Computed values

crystal  space group  case  measured  method  remark  result
CoHf4  Ibam, orthorhombic  -  -  HLE17  -  density of states N(E) averaged over approximately EF ± 0.2 eV 1.171 states/eV per atom
F5Fe4O3  Cmcm, orthorhombic  -  -  r2SCAN+U  -  average on-site harmonic force constant for iron 243 N/m; average on-site harmonic force constant for oxygen 222 N/m; average on-site harmonic force constant for fluorine 106 N/m
B4Mo3W  Imm2, orthorhombic  -  -  DFT-r2SCAN  -  L* 84; redness (a*) -3; yellowness (b*) 8; C* 8
B4CaRu  Pbam, orthorhombic  -  -  DFT-r2SCAN  -  electron occupation of the 4d subshell per ruthenium atom 7.0; mean energy of the filled ruthenium 4d states measured from the Fermi level -3.17 eV; electron occupation of the 2p subshell per boron atom 2.6; mean energy of the filled boron 2p states measured from the Fermi level -4.08 eV
Ti6CoTe2  P-62m  -  -  DFT-r2SCAN  -  magnetic moment 0.00 μ_B/atom
CdCu2SiTe4  Aem2, orthorhombic  -  -  DFT-r2SCAN  doubtful  orientationally averaged effective hole mass (harmonic average) 0.203 m_e
C2/c Ba2ZnO3(001)/Fm-3m barium oxide (100) heterojunction  -  -  -  r2SCAN+rVV10 with HSE06 band edges  -  valence band offset of Ba2ZnO3 with respect to BaO -0.675 eV; conduction band offset of Ba2ZnO3 with respect to BaO 0.567 eV
2H-MoTe2  P63/mmc  +4.5% shear strain between [1-100] and [0001]  MoTe2 (P63/mmc): smallest direct gap 1.06 eV (roughly, as the A exciton's energy, at an unstated temperature, by spectroscopic ellipsometry, on exfoliated multilayer flakes)  GW (G₀W₀@PBEsol)  -  calculated direct band gap 1.273 eV
strontium tellurate (SrTeO4)  I41/a, tetragonal  -  -  DFT-r2SCAN  -  elastic shear modulus 36 GPa; elastic modulus (E) 94 GPa
As2Ni2Yb  I4/mmm, tetragonal  (100) plane strained biaxially by +1%  -  DFT-HSE06  -  density of states N(E) averaged over approximately EF ± 0.2 eV 0.354 states/eV per atom; strain-induced change in total energy 2.354 meV atom⁻¹; direction-averaged in-plane stress σip (positive for tension) 2.198 GPa
half-Heusler AuMnSb  -  isolated Ge impurity  -  DFT-r2SCAN  it replaces Sb  solution energy referenced to the solute chemical potential at saturation 0.00 eV; volume change ΔV -8.6 Å³ per solute atom
La3S7Sc2  Cm, monoclinic  -  -  DFT-r2SCAN  -  compression modulus 78 GPa
CeCu2GdO2Te2  P4mm, tetragonal  -  -  DFT-r2SCAN  -  hull distance 29 meV atom⁻¹; atomisation energy per atom 5.25 eV atom⁻¹; density ρ 7.58 g/cm^3; heat of formation with spin-orbit effects included -1.993 eV atom⁻¹
ZrMn2CP  Cmcm  -  -  DFT-r2SCAN  -  worst-axis ρ0λ 39.9 ×10⁻¹⁶ Ω m²
ScZrRu  C2/m  -  -  DFT-r2SCAN  -  real part of the dielectric function at 633 nm 1.0; Im(ε) at 633 nm 20
Al3AsInPSb2  Cm, monoclinic  -  -  DFT-HSE06  -  calculated E_gap 1.18 eV
tantalum dioxide (TaO2)  I41/a, tetragonal  -  -  DFT-r2SCAN  -  hole eff. mass (ab plane) 9.2 m_e; m*h,∥c 1.4 m_e
Rh3Ti4Zn  P4/mmm, tetragonal  -  -  DFT-r2SCAN  -  average volume per atom 15.0 Å3/atom
Fe14GeZn  Cmmm, orthorhombic  -  -  DFT-r2SCAN  -  electron occupation of the 3d subshell per iron atom 6.8; mean energy of the filled iron 3d states measured from the Fermi level -2.47 eV; electron occupation of the 3d subshell per zinc atom 9.9; mean energy of the filled zinc 3d states measured from the Fermi level -7.64 eV; electron occupation of the 4s subshell per germanium atom 1.5; mean energy of the filled germanium 4s states measured from the Fermi level -9.92 eV
FNbO3Tl2  I4mm, tetragonal  -  -  r2SCAN+rVV10  -  average Bader volume of Tl 26.8 Å³; average Bader volume of Nb 9.0 Å³; average Bader volume of O 13.5 Å³; average Bader volume of F 12.7 Å³
P-4m2 InGaP2(001) [zincblende (100)]/I-42d magnesium germanium phosphide (001) heterojunction  -  -  -  r2SCAN+rVV10  not checked against measurements  valence band offset of InGaP2 with respect to MgGeP2 0.26 eV; conduction band offset of InGaP2 with respect to MgGeP2 -0.04 eV
N3Sc2Y  P-3m1, trigonal  substitutional magnesium on the yttrium site  -  DD-RSH-CAM  -  (0/1-) level relative to the valence band maximum 0.00 eV; (0/1-) level's depth below the conduction band minimum 0.92 eV
P4/mmm TiAlN2(001) [rock salt (100)] deposited on F-43m HoNiSb(100)  -  -  -  r2SCAN+rVV10  this method failed a lab check: work of separation  work of separation per unit area 1.88 J/m2
Ni7Ti3  P-1, triclinic  -  -  DFT-r2SCAN  -  average Bader volume of Ti 9.4 Å³; average Bader volume of Ni 13.0 Å³
RhRu3  P63/mmc, hexagonal  -  -  DFT-r2SCAN  -  current spin polarisation (positive for majority spin) 0.00 %; minimum plasma energy ħω_p over all directions 7.22 eV; plasma frequency maximized over polarization directions 8.04 eV; ρλ product 5.4 10⁻¹⁶ Ω m²; ρλ figure of merit along the optimum axis 4.5 10⁻¹⁶ Ω m²; resistivity scaling figure of merit ρ0 × λ (worst axis) 6.0 10⁻¹⁶ Ω m²
CoGaIrY2  Imm2, orthorhombic  -  -  DFT-r2SCAN  -  average volume per atom 19.4 Å3/atom
Ca2HfSb4Y  P2/m, monoclinic  -  -  r2SCAN+rVV10  -  elastic shear modulus 27.4 GPa; elastic modulus (E) 70.6 GPa; Poisson's ratio 0.29; density ρ 5.94 g/cm^3; bulk modulus under hydrostatic loading 55.8 GPa; universal anisotropic index 2.3
MnNiZn6  P4/mmm, tetragonal  substitutional copper on the nickel site, 1/4 substitution  -  DFT-r2SCAN  doubtful  net spin magnetization integrated over the cell 13.49 μ_B
KCeON  R3m  -  -  DFT-r2SCAN  -  electron occupation of the 2p subshell per oxygen atom 4.8; centroid of the occupied O 2p PDOS (E_VBM = 0) -2.42 eV; electron occupation of the 2p subshell per nitrogen atom 3.9; centroid of the occupied N 2p PDOS (E_VBM = 0) -0.69 eV
Ag2BiCsS3  P21/c, monoclinic  -  -  r2SCAN+rVV10  -  compression modulus 33 GPa
NaPZn  P4/nmm, tetragonal  -  -  DFT-r2SCAN  -  density ρ 3.56 g/cm^3; energy above the lowest-energy combination of other phases 21 meV atom⁻¹; atomisation energy per atom 2.51 eV atom⁻¹
CoLa2NiO6  R-3, rhombohedral  -  -  r2SCAN+U shifted to the HSE06 gap  -  long-wavelength refractive index 2.91; ε_inf 8.48; refractive index at 589 nm 3.21; birefringence in the long-wavelength limit 0.028; birefringence value (Δn) at λ = 589 nm 0.166; photon energy at which the direct absorption coefficient reaches 1 μm⁻¹ 1.91 eV